{"formula": "wurtzite SiGe", "sg": "P63mc", "case": "-2.4% biaxial strain in the (0001) plane", "xc": "Tersoff (force field)", "volume [Å³/atom]": 20.5}
{"formula": "ScMoV4", "sg": "F-43m", "xc": "HISS", "lowest optical phonon at the zone centre (negative if imaginary) [cm⁻¹]": -211.6}
{"formula": "C2H7GdO8S", "sg": "P-1", "xc": "r2SCAN+rVV10", "elastic constant (C44) [GPa]": 13.9, "elastic constant (C55) [GPa]": 30.1, "elastic constant (C66) [GPa]": 24.8, "elastic constant (C14) [GPa]": -0.2, "elastic constant (C15) [GPa]": 0.6, "elastic constant (C16) [GPa]": -0.1}
{"formula": "Y3Pd intermetallic", "sg": "Pnma, No. 62", "xc": "DFT (r2SCAN)", "volume [Å³/atom]": 28.3}
{"formula": "Li3FeCO7P", "sg": "P21/m, No. 11", "xc": "r2SCAN+U", "largest spin moment within a sphere [μB]": 3.41}
{"formula": "NbVW2 intermetallic", "sg": "F-43m, No. 216", "case": "neutral Nb-on-W antisite (Nb_W) (next to 4 V and 4 W), 32-atom cell", "xc": "hybrid DFT (HSE06)", "density of states within about 0.4 eV of the Fermi level [states/eV per atom]": 0.783}
{"formula": "Cd4K2Cs2AsP3", "sg": "Cm, No. 8", "case": "at 1 GPa", "xc": "hybrid DFT (HSE06)", "lowest optical phonon at the zone centre (negative if imaginary) [cm⁻¹]": 44.40}
{"formula": "LaCu4 intermetallic", "sg": "I-4m2, No. 119", "xc": "DFT (r2SCAN)", "states at the Fermi level per eV per atom of its element (La 5d)": 0.97, "states at the Fermi level per eV per atom of its element (La 4f)": 0.086, "states at the Fermi level per eV per atom of its element (Cu 3d)": 0.086}
{"formula": "SnSiTe3", "sg": "P-31m, No. 162", "xc": "r2SCAN+rVV10", "elastic constant (C11) [GPa]": 62.8, "elastic constant (C12) [GPa]": 25.8, "elastic constant (C13) [GPa]": 11.3, "elastic constant (C33) [GPa]": 31.0, "elastic constant (C44) [GPa]": 8.0, "elastic constant (C15) [GPa]": 4.7}
{"formula": "Sr3ZnPdO6 (strontium zinc palladium oxide)", "sg": "R-3c, No. 167", "case": "Zn-on-Pd antisite (Zn_Pd), in the growth that favours it most", "xc": "r2SCAN with HSE06 band edges", "formation energy with Fermi level in mid gap [eV]": 1.41}
{"formula": "lead scandium tantalate", "sg": "P4/mmm, No. 123", "xc": "hybrid DFT (HSE06)", "formation energy [eV/atom]": -2.41}
{"formula": "ScMgNiRh intermetallic", "sg": "F-43m, No. 216", "xc": "DFT (r2SCAN)", "permittivity at 633 nm (ε1)": -7.6, "permittivity at 633 nm (ε2)": 12}
{"formula": "Ti5Te4", "sg": "I4/m", "experiment": "volume = 21.65 Å³/atom (diffraction)", "xc": "DFT (PBEsol)", "volume [Å³/atom]": 20.7}
{"formula": "La3HfP5 (lanthanum hafnium phosphide)", "sg": "P63/mcm, No. 193", "xc": "DFT (r2SCAN)", "unscreened plasma energy of free electrons [eV]": 3.44, "least unscreened plasma energy over polarisations [eV]": 2.01, "lowest plasmon [eV]": 15.26, "sunlight absorbed by an opaque piece [%]": 56, "daylight through a 10 nm film [%]": 30, "width of hyperbolic range [eV]": 0.22}
{"formula": "AlSrGeH", "sg": "P3m1, No. 156", "xc": "DFT (r2SCAN)", "strongest Raman line [cm-1]": 126, "strongest Raman line percent of area": 47, "strongest Raman line efficiency [×10⁻⁹ per cm per sr]": 2300, "total Raman efficiency [×10⁻⁹ per cm per sr]": 4800, "mean electronic permittivity": 11.39}
{"formula": "MoCr2Ge (molybdenum chromium germanide)", "sg": "P42/mmc, No. 131", "xc": "DFT (r2SCAN)", "remark": "With all its spins parallel, the crystal lies 179 meV per spin above this order in r2SCAN, which is far less than in the model. So its spins don't follow the model, and none of these values can be relied on", "Curie Weiss temperature [K]": -2500}
{"formula": "KBPO4F", "sg": "Cc, No. 9", "case": "n-type conduction", "xc": "HSE06+SOC", "highest power factor over relaxation time (300 K) [×10¹⁰ W/(m K² s)]": 3.1, "highest power factor over relaxation time (600 K) [×10¹⁰ W/(m K² s)]": 8.8, "highest power factor over relaxation time (900 K) [×10¹⁰ W/(m K² s)]": 16}
{"formula": "Fe3PdNi12", "sg": "P4/mmm", "xc": "PET-OMat-S (machine-learned potential)", "bulk modulus [GPa]": 179}
{"formula": "magnesium selenide", "sg": "P4/nmm, No. 129", "xc": "vdW-DF-C09", "remark": "doubtful: it relaxed to a cell whose proportions differ from the given one's by over 8%", "volume [Å³/atom]": 22.6}
{"formula": "V4InSnC2 (vanadium indium tin carbide)", "sg": "P-6m2, No. 187", "xc": "DFT (r2SCAN)", "electrons per atom (filled shells, V 3d)": 3.9, "band centre from the Fermi level (filled shells, V 3d) [eV]": -2.53, "electrons per atom (filled shells, In 5s)": 1.1, "band centre from the Fermi level (filled shells, In 5s) [eV]": -6.09, "electrons per atom (filled shells, In 5p)": 2.3, "band centre from the Fermi level (filled shells, In 5p) [eV]": -3.59}
{"formula": "Ti2VO6 (titanium vanadium oxide)", "sg": "P42/mnm, No. 136", "xc": "r2SCAN+U", "remark": "has imaginary modes", "most imaginary phonon frequency [cm-1]": -159, "highest phonon frequency [cm-1]": 818}
{"formula": "LiY4Mg3 intermetallic", "sg": "Pmmm, No. 47", "xc": "r2SCAN+rVV10, from the Fermi surface", "mean plasma frequency [eV]": 3.11}
{"formula": "Sc3Re2Si4 (scandium rhenium silicide)", "sg": "C2/c, No. 15", "xc": "DFT (r2SCAN)", "shear modulus [GPa]": 87.3, "Young's modulus [GPa]": 220, "Poisson ratio": 0.26, "density [g/cm³]": 7.06, "hydrostatic bulk modulus [GPa]": 150, "universal anisotropy index": 0.27}
{"formula": "P-3m1 Ge2As2Te5(0001) on P63/mmc MoTe2(0001)", "xc": "r2SCAN+rVV10 with HSE06 band edges", "valence offset (film less substrate) [eV]": 0.436, "conduction offset (film less substrate) [eV]": -0.320}
{"formula": "Sr5Ge2P6(100) surface", "sg": "Pbam, No. 55", "case": "terminated by half a plane of Sr over P, from the bulk band edges", "xc": "hybrid DFT (HSE06)", "surface ionization energy [eV]": 2.88}
{"formula": "tungsten diselenide", "sg": "P63mc, No. 186", "xc": "r2SCAN+rVV10 and r2SCAN", "electron Frohlich coupling": 0.014, "electron polaron binding [meV]": 0.42, "electron polaron mass [m_e]": 0.55, "hole Frohlich coupling": 0.017, "hole polaron binding [meV]": 0.52, "hole polaron mass [m_e]": 0.84}
{"formula": "Fe8Ga intermetallic", "sg": "I4/mmm, No. 139", "xc": "PET-OMat-S (machine-learned potential)", "lowest optical phonon at the zone centre (negative if imaginary) [cm⁻¹]": 109.7}
{"formula": "Y3CuAu3", "sg": "Imm2", "xc": "DFT (r2SCAN)", "nearest neighbours (Cu–Au) [Å]": 2.47, "nearest neighbours (Au–Au) [Å]": 2.84, "nearest neighbours (Y–Cu) [Å]": 2.85, "nearest neighbours (Y–Au) [Å]": 2.97}
{"formula": "BaPtGa3 intermetallic", "sg": "I4mm, No. 107", "xc": "DFT (r2SCAN)", "shear modulus [GPa]": 32.1, "Young's modulus [GPa]": 83.8, "Poisson ratio": 0.30, "density [g/cm³]": 8.24, "hydrostatic bulk modulus [GPa]": 70.5, "universal anisotropy index": 0.27}
{"formula": "Mg2MnTaN4 (magnesium manganese tantalum nitride)", "sg": "P2/m, No. 10", "xc": "DFT (r2SCAN)", "unscreened plasma energy of free electrons [eV]": 2.25, "least unscreened plasma energy over polarisations [eV]": 1.71, "lowest plasmon [eV]": 21.87, "sunlight absorbed by an opaque piece [%]": 72, "daylight through a 10 nm film [%]": 59, "width of hyperbolic range [eV]": 0.15}
{"formula": "Ca3Ag5Ga6 intermetallic", "sg": "Immm, No. 71", "xc": "DFT (r2SCAN)", "resistivity times mean free path along worst axis [×10⁻¹⁶ Ω m²]": 27.8}
{"formula": "a-In0.12As0.26Te0.62", "xc": "r2SCAN with HSE06's shift", "remark": "a learned potential made the glass", "refractive index at 1550 nm": 4.311}